Simulation summary

Formula & Symmetry & System & Method & Remark & Result & experimental value \\
\hline
Sr$_2$Pd$_4$Bi$_3$Sb & P-4m2, No. 115 & - & r2SCAN+rVV10 & - & computed band gap with SOC 0.00 eV & - \\
BaPdSb$_2$ & Cmcm, No. 63 & - & r2SCAN+rVV10 & - & computed band gap with SOC 0.00 eV & - \\
Mg$_{0.108}$Ca$_{0.892}$O & Fm-3m, No. 225 & randomly mixed alloy & HSE & - & computed band gap with SOC 5.46 eV; computed smallest direct gap 5.92 eV; computed bowing constant of the band gap 4.61 eV & - \\
Na$_4$Pu$_3$SbS$_8$ & R-3m, No. 166 & - & r²SCAN & - & computed band gap with SOC 0.71 eV & - \\
FePt2Cu & R-3m & - & r²SCAN & - & computed band gap with SOC 0.00 eV & - \\
Ba$_2$Pt$_2$Al & R-3m, No. 166 & - & r2SCAN+rVV10 & - & computed band gap with SOC 0.00 eV & - \\
Zr$_5$CSb$_3$ & P6$_3$/mcm, No. 193 & - & r²SCAN & - & computed band gap with SOC 0.00 eV & - \\
Sb$_{0.75}$Bi$_{1.25}$S$_3$ & Pnma, No. 62 & randomly mixed alloy & HSE & - & computed band gap with SOC 1.57 eV; computed smallest direct gap 2.03 eV; computed bowing constant of the band gap 0.32 eV; optical bowing coefficient including spin–orbit interaction 0.54 eV & - \\
Ba$_2$RhIr$_3$Sn$_4$ & P-4m2, No. 115 & - & r²SCAN & - & computed band gap with SOC 0.00 eV & - \\
Ba$_2$CmF$_8$ & C2/m, No. 12 & - & r²SCAN & - & computed band gap with SOC 0.45 eV & - \\
SnIrO$_4$ & Cmmm, No. 65 & - & r²SCAN & - & computed band gap with SOC 0.00 eV & - \\
Zr$_5$CoAu$_2$ & Pbam, No. 55 & - & r²SCAN & - & computed band gap with SOC 0.00 eV & - \\
Hf$_2$Ni$_2$Rh$_4$C & I4/mmm, No. 139 & - & r²SCAN & - & computed band gap with SOC 0.00 eV & - \\
BiInTaO6 & P42nm & - & r²SCAN & - & computed band gap with SOC 0.00 eV & - \\
YAuGe & P6$_3$mc, No. 186 & - & HSE & - & computed band gap with SOC 0.00 eV & band gap 0 eV (a metal, no gap) \\
Dy7InI8Cl16 & P2 & - & HSE & 4f levels left out & computed band gap with SOC 3.37 eV & - \\
Tl$_2$Np$_2$PuS$_6$ & C2/m, No. 12 & - & r2SCAN+rVV10 & - & computed band gap with SOC 0.00 eV & - \\
Cu$_{0.75}$Ag$_{2.25}$PS$_4$ & Pmn2$_1$, No. 31 & randomly mixed alloy & HSE & - & computed band gap with SOC 2.26 eV; computed bowing constant of the band gap -0.01 eV & - \\
Mg$_{11}$RuW$_{12}$O$_{48}$ & P2, No. 3 & - & r2SCANh & - & computed band gap with SOC 1.76 eV & - \\
ZrAuZn$_{11}$ & C2/m, No. 12 & - & r²SCAN & - & computed band gap with SOC 0.00 eV & - \\
ScMg$_2$CBi & P4/mmm, No. 123 & - & HSE & - & computed band gap with SOC 0.00 eV & - \\
SmPdSb & P6$_3$/mmc, No. 194 & - & r²SCAN & 4f levels left out & computed band gap with SOC 0.00 eV & - \\
PaMnAsO & P4/nmm, No. 129 & - & r²SCAN & - & computed band gap with SOC 0.00 eV & - \\
CoBiAs & P21/c & - & HSE & - & computed band gap with SOC 0.00 eV & - \\
TiNb$_2$Sn & P4$_2$/mmc, No. 131 & - & r²SCAN & - & computed band gap with SOC 0.00 eV & - \\
BiScSbO6 & P-31c & - & HSE & - & computed band gap with SOC 0.00 eV & - \\
NiInBi & F-43m, No. 216 & - & HSE & - & computed band gap with SOC 0.00 eV & - \\
Na$_4$MnNp$_3$N$_8$ & P-1, No. 2 & - & r²SCAN & - & computed band gap with SOC 0.18 eV & - \\
InTa5S8 & C2/m & - & HSE & - & computed band gap with SOC 0.00 eV & - \\
Zr$_2$Pt$_2$Zn & P4/mbm, No. 127 & - & r²SCAN & - & computed band gap with SOC 0.00 eV & - \\
SrCaIr2N2 & P-4m2 & - & HSE & - & computed band gap with SOC 0.00 eV & - \\
Sc$_6$GaTe$_2$ & P-62m, No. 189 & - & r²SCAN & - & computed band gap with SOC 0.00 eV & - \\